First-principles data

- RbSrCdCl5 (space group C2/c): r²SCAN+rVV10 conduction-band effective mass along b 0.52 m_e, electron effective mass at 15° from [101] 0.54 m_e, electron effective mass at 9° from [10−1] 0.60 m_e
- SrYAuTe3 (space group Cmcm): r²SCAN+rVV10 effective mass of electrons along the crystallographic a axis 0.36 m_e, effective electron mass in the c direction 1.7 m_e, conduction-band effective mass along b 1.8 m_e
- NaEuGeO4 (space group Pnma): r2SCAN conduction-band effective mass along b 10 m_e, effective electron mass in the c direction 32 m_e
- Cs2HfIBr5 (space group I4mm): r²SCAN+rVV10 electron mass m* in the basal (ab) plane 2.1 m_e, effective electron mass in the c direction 1.0 m_e
- C15H16O3S (space group Pc): r²SCAN+rVV10 conduction-band effective mass along b 1.3 m_e, effective electron mass in the c direction 9.1 m_e
- MgMnCrS4 (space group C2/c): r2SCAN effective electron mass at 9° to the ab-plane normal 0.22 m_e, conduction-band effective mass along b 0.75 m_e, electron effective mass at 9° from the a axis 0.90 m_e
- Ba2LaGaSe5 (space group P-1): r²SCAN+rVV10 electron effective mass me* (3° off the b-axis) 0.42 m_e, mn* at 11° to the bc-plane normal 0.58 m_e, effective electron mass at 9° to the ab-plane normal 1.5 m_e
- NaLiScF5 (space group C2/c): r2SCAN electron m* at 2° relative to the c axis 2.2 m_e, mn* at 2° to the bc-plane normal 23 m_e
- PbVO3 (space group P4mm): r²SCAN+U electron mass m* in the basal (ab) plane 4.8 m_e, effective electron mass in the c direction 11 m_e
- wurtzite CdO (space group P63mc): r2SCAN electron mass m* in the basal (ab) plane 0.067 m_e, effective electron mass in the c direction 0.10 m_e; vs experiment: CdO (Fm-3m): electron mass = 0.14 m_e
- Pb4GeTe5 (space group I4): r²SCAN+rVV10 electron mass m* in the basal (ab) plane 0.23 m_e, effective electron mass in the c direction 0.39 m_e
- Y6CrGe2S14 (space group P1): r2SCAN electron effective mass at 23° from the a axis 4.8 m_e, electron effective mass at 10° from [110] 7.3 m_e, effective electron mass at 6° to the ab-plane normal 31 m_e
- AgCuIn2Te4 (space group I-42m): r²SCAN+rVV10 electron mass m* in the basal (ab) plane 0.055 m_e, effective electron mass in the c direction 0.056 m_e
- Ba2GeSe5 (space group P21/c): r²SCAN+rVV10 conduction-band effective mass along b 0.50 m_e, effective mass of electrons along the crystallographic a axis 0.57 m_e, effective electron mass along c* 6.1 m_e
- β-Ag8SnSe6: r2SCAN conduction-band effective mass along b 0.086 m_e, effective electron mass in the c direction 0.097 m_e, effective mass of electrons along the crystallographic a axis 0.11 m_e; vs experiment: electron mass = 0.2 m_e (300 K, density-of-states mass from Seebeck and Hall data)
- Na3Ce2USe6 (space group C2/m): r²SCAN+rVV10 electron effective mass at 4° from the a axis 0.76 m_e, effective electron mass at 4° to the ab-plane normal 0.78 m_e, conduction-band effective mass along b 0.79 m_e
- Ca5Si2Te2 (space group Cmce): r²SCAN+rVV10 effective electron mass in the c direction 0.68 m_e, conduction-band effective mass along b 0.80 m_e, effective mass of electrons along the crystallographic a axis 2.2 m_e
- Ca2BrCl3 (space group C2/m): r²SCAN+rVV10 conduction-band effective mass along b 0.80 m_e, mn* at 20° to the bc-plane normal 0.91 m_e, electron m* at 20° relative to the c axis 1.1 m_e
- GaPSe4 (space group P21/c): r²SCAN+rVV10 conduction-band effective mass along b 0.71 m_e, electron effective mass at 14° from the a axis 0.91 m_e, effective electron mass at 14° to the ab-plane normal 2.1 m_e
- Li2BaSiS4 (space group I-42m): r2SCAN electron mass m* in the basal (ab) plane 0.49 m_e, effective electron mass in the c direction 0.40 m_e
- V2OF5 (space group P1): r²SCAN+U electron effective mass at 10° from the a axis 23 m_e
- BiCd(BF4)F6 (space group P21/c): r2SCAN effective electron mass at 5° to the ab-plane normal 0.89 m_e, conduction-band effective mass along b 0.90 m_e, electron effective mass at 5° from the a axis 1.2 m_e
- C8H23Cl2N3V (space group Cc): r²SCAN+rVV10 effective electron mass in the c direction 10 m_e
- Rb2NpSe3 (space group C2/m): r²SCAN+rVV10 conduction-band effective mass along b 16 m_e, electron effective mass at 2° from the a axis 40 m_e